Simulation summary

We ran r²SCAN+U on monoclinic MgNiSi2O6 (space group C2/c) (at 600 K) and found that its lattice thermal conductivity along the a axis within a single 100 nm grain is 4.0 W/(m·K), its lattice thermal conductivity along the b axis within a single 100 nm grain is 3.6 W/(m·K) and its lattice thermal conductivity along the c axis within a single 100 nm grain is 6.5 W/(m·K).
When the Pd/InGaAs2(110) contact is calculated with r²SCAN with HSE06 band edges (remark: this method failed a lab check: a barrier's change between two contacts on one III–V crystal; this method failed a lab check: a barrier's change between two nitrides or other such compounds on Si or Ge), the electron injection barrier is 0.07 eV and the hole injection barrier is 0.45 eV.
When CaNiSiGe2 (space group I4mm) is calculated with PET-OMat-S (machine-learned potential), the minimum optical phonon frequency ω_min at the Γ point (imaginary modes negative) is 123.2 1/cm.
When BaCaRh2Ge2 (space group P4mm) is calculated with r²SCAN+rVV10, the ⟨ε2^inter⟩ (800–2500 nm) is 22.
We ran Boltzmann equation in r²SCAN, with Si's mass set to 72.6 on orthorhombic ordered Sn0.75Si0.25O2 (space group Immm) (temperature: 300, mass of: Si, mass: 72.6) and found that its Tr(κph)/3 at T = 300 K from the phonon Boltzmann equation at the r2SCAN level, with one atomic species assigned a different mass is 19.61 W/(m·K), its lattice thermal conductivity along the most conductive direction at 300 K (BTE, r2SCAN, atomic mass of one element changed) is 25.52 W/(m·K), its lattice thermal conductivity along the least conductive direction at 300 K (BTE, r2SCAN, one element's atomic mass modified) is 14.84 W/(m·K), its lattice thermal conductivity anisotropy κ_max/κ_min at 300 K with one element's mass changed (BTE, r2SCAN) is 1.72, its isotopically pure average lattice thermal conductivity at 300 K (r2SCAN, BTE, one element's mass changed) is 20.13 W/(m·K) and its average frequency-normalised phonon broadening at 300 K from Boltzmann transport in r2SCAN with a modified mass for one element is 1.50 %.
We ran HSE06 on cubic NbTa2 (space group Fd-3m) and found that its volume per atom is 19 A^3/atom.
When rhombohedral Rb3Mn2Br8 (space group R-3m) is calculated with r²SCAN+U+rVV10, the transport spin polarization is 100 %.
We ran r²SCAN on rhombohedral Sc4Ni3Pd (space group R-3m) (remark: metallic, and in good metals electrons carry most of the heat) and found that its B/G is 2.56, its longitudinal wave velocity is 5.49 km s⁻¹, its transverse speed of sound is 2.78 km s⁻¹, its mean sound velocity vm is 3.11 km s⁻¹, its TD is 367 K and its κL,min is 0.96 W/(m·K).
We ran r²SCAN on hexagonal SrNi4C (space group P6/mmm) and found that its DOS at the Fermi level is 0.59 per eV per atom.
When cubic TaTi2 (space group Fd-3m) is calculated with WC, the near-Fermi-level density of states (DOS, window half-width ≈ 0.2 eV) is 1.830 states/eV per atom, the spin polarisation in the vicinity of the Fermi level is 8.47 % and the maximum local spin moment is 0.514 μB.
When hexagonal InGa4Bi (space group P6/mmm) is calculated with r²SCAN, the unscreened free-carrier plasma energy ħω_p is 7.31 eV, the lowest principal unscreened plasma frequency is 6.48 eV, the lowest plasmon energy ħω_pl is 13.29 eV, the localized surface plasmon resonance quality factor −ε1/ε2 at 633 nm is 0.67, the total solar absorptance of an opaque surface is 20 % and the visible light transmittance of a 10 nm film is 11 %.
When monoclinic MgWO4 (space group P2/c) is calculated with r²SCAN, the ε∞ is 3.84, the ionic contribution to the dielectric constant is 6.65, the refractive index n is 1.96, the linear birefringence is 0.195, the below-bandgap Fresnel reflectance is 0.105 and the electronic part of the polarisability (αel) is 8.49 Å³ per formula unit. In experiments on MgWO4 (P2/c), the refractive index is 2.167 (at 1064 nm, greatest principal value, prisms).
When trigonal BaSr3Zn3F14 (space group P31m) is calculated with GGA-PBEsol (remark: doubtful), the orientationally averaged effective hole mass (harmonic average) is 6.185 m_e.
We ran PET-OMAD-S (machine-learned potential) on tetragonal Zn3Ga (space group I4/mmm) and found that its minimum optical phonon frequency ω_min at the Γ point (imaginary modes negative) is 80.05 1/cm.
When the Te_V defect in monoclinic V2Te2O9 (space group P2_1/c) (site 4e at -0.0 0.25 0.04) is calculated with HSE06, the charge-state transition level (+/0) referenced to the VBM is 1.97 eV, the charge-state transition level (+/0) under the CBM is 1.27 eV, the charge-state transition level (0/-) referenced to the VBM is 3.02 eV and the charge-state transition level (0/-) under the CBM is 0.22 eV.
We ran r²SCAN on the neutral V_Cu defect in orthorhombic BaErCuS3 (space group Cmcm) (Cu-rich) and found that its formation enthalpy is 1.0 eV.
When Sn2TeS3 (space group C2/m) is calculated with HSE06, the ε∞ is 8.11, the refractive index n is 2.85, the linear birefringence is 0.433, the below-bandgap Fresnel reflectance is 0.231 and the electronic part of the polarisability (αel) is 25.9 Å³ per formula unit.
When a neutral Li vacancy in a sheet of LiSnBr3 (20-atom cell) is calculated with r²SCAN+D3(BJ) (remark: doubtful), the EA is 5.9 eV.
When the eta-carbide-type Zr4Pd2O(110) surface (terminated by 0.5 Pd (out of Zr2Pd), with Zr3Pd2O beneath) is calculated with r²SCAN, the WF is 3.6 eV.
When the monoclinic VMo2S4(100) surface (space group C2/m) (terminated by a half layer of V, with S beneath) is calculated with r²SCAN, the average surface stress (fxx + fyy)/2 (positive in tension) is -0.3 N/m.
When the (111) surface of Pd8H7 (space group Fm-3m) is calculated with RPBE, the energy of hydrogen adsorption with the revised Perdew–Burke–Ernzerhof (RPBE) functional is -0.05 eV.
We ran r²SCAN+rVV10 on triclinic C18H16MnN5O4 (space group P-1) and found that its F_vib including zero-point energy at 50 K is 204 meV per atom, its F_vib including zero-point energy at 100 K is 203 meV per atom, its F_vib including zero-point energy at 200 K is 198 meV per atom, its F_vib including zero-point energy at 298 K is 190 meV per atom, its F_vib including zero-point energy at 600 K is 146 meV per atom and its F_vib including zero-point energy at 1000 K is 51 meV per atom.
We ran LDA on MgLi2SiS4 (space group I-42m) (on the lattice of MgLi2SiSe4) and found that its theoretical bandgap is 2.4 eV.
When cubic Li2O (space group Fm-3m) is calculated with BEEF-vdW (remark: without LO-TO splitting), the highest Γ-point phonon frequency is 595 1/cm. In experiments on it, the highest zone-centre phonon is 520 cm⁻¹ (antifluorite, powder, Raman spectroscopy).
We ran PBEsol+DMFT on tetragonal Ni6Zn2N (space group P4/mmm) and found that its largest long-lived d-shell local moment in the paramagnetic state is 0.221 μB, its instantaneous d-shell moment (maximum over sites) is 1.024 μB and its quasiparticle mass renormalization is 1.752.
We ran r²SCAN on BaZnAlSi2 (space group I-4m2) and found that its Ba 5p electron count per atom (filled states) is 5.9, its barium 5p band centre (filled states only, Fermi level at zero) is -14.03 eV, its Zn 3d electron count per atom (filled states) is 10, its zinc 3d band centre (filled states only, Fermi level at zero) is -7.97 eV, its Al 3p electron count per atom (filled states) is 2.3 and its aluminum 3p band centre (filled states only, Fermi level at zero) is -4.82 eV.
When Ni2SiO4 (space group Fd-3m) (temperature: 300) is calculated with r²SCAN+U, the four-phonon scattering fraction for heat-carrying modes at 300 K from the Boltzmann transport equation with r2SCAN+U is 3.0 % and the Λ50 (r2SCAN+U phonon BTE, 300 K) is 122.3 nm.
We ran GGA-PBEsol on Ni6Au2Sn4BiSb (space group P1) and found that its volume per atom is 17 A^3/atom.
We ran r²SCAN+rVV10 on Ia-3 Dy2O3(110) on F-43m CdS(110) and found that its W_sep is 0.82 J m⁻², its shortest nearest-neighbor distance across the interface is 2.19 angstrom and its interface dipole potential is -1.77 eV.
We ran r²SCAN on tetragonal CaRuSb (space group P4/nmm) and found that its imaginary dielectric function ε2 (interband only) at 3 eV is 4.9 and its imaginary dielectric function ε2 (interband only) at 5 eV is 8.4.
We ran r²SCAN on rhombohedral BiNbSe2 (space group R-3m) and found that its Bi 6s electron count per atom (filled states) is 1.9, its bismuth 6s band centre (filled states only, Fermi level at zero) is -11.15 eV, its Bi 6p electron count per atom (filled states) is 2.9, its bismuth 6p band centre (filled states only, Fermi level at zero) is -3.02 eV, its Nb 4d electron count per atom (filled states) is 4.2 and its niobium 4d band centre (filled states only, Fermi level at zero) is -3.30 eV.
We ran r²SCAN on the tetragonal BaMg2Sn2(106) surface (space group P4/nmm) (Mg3Sn-terminated, with MgSn3 beneath) and found that its out-of-plane displacement of outer tin atoms (positive away from the slab centre) is 0.39 angstrom.